The electron affinity is 2.02 eV for selenium (Se), 0.60 eV for cerium (Ce), 0.56 eV for lanthanum (La), 0.94 eV for bismuth (Bi), 0.30 eV for gallium (Ga) and 2.08 eV for sulfur (S).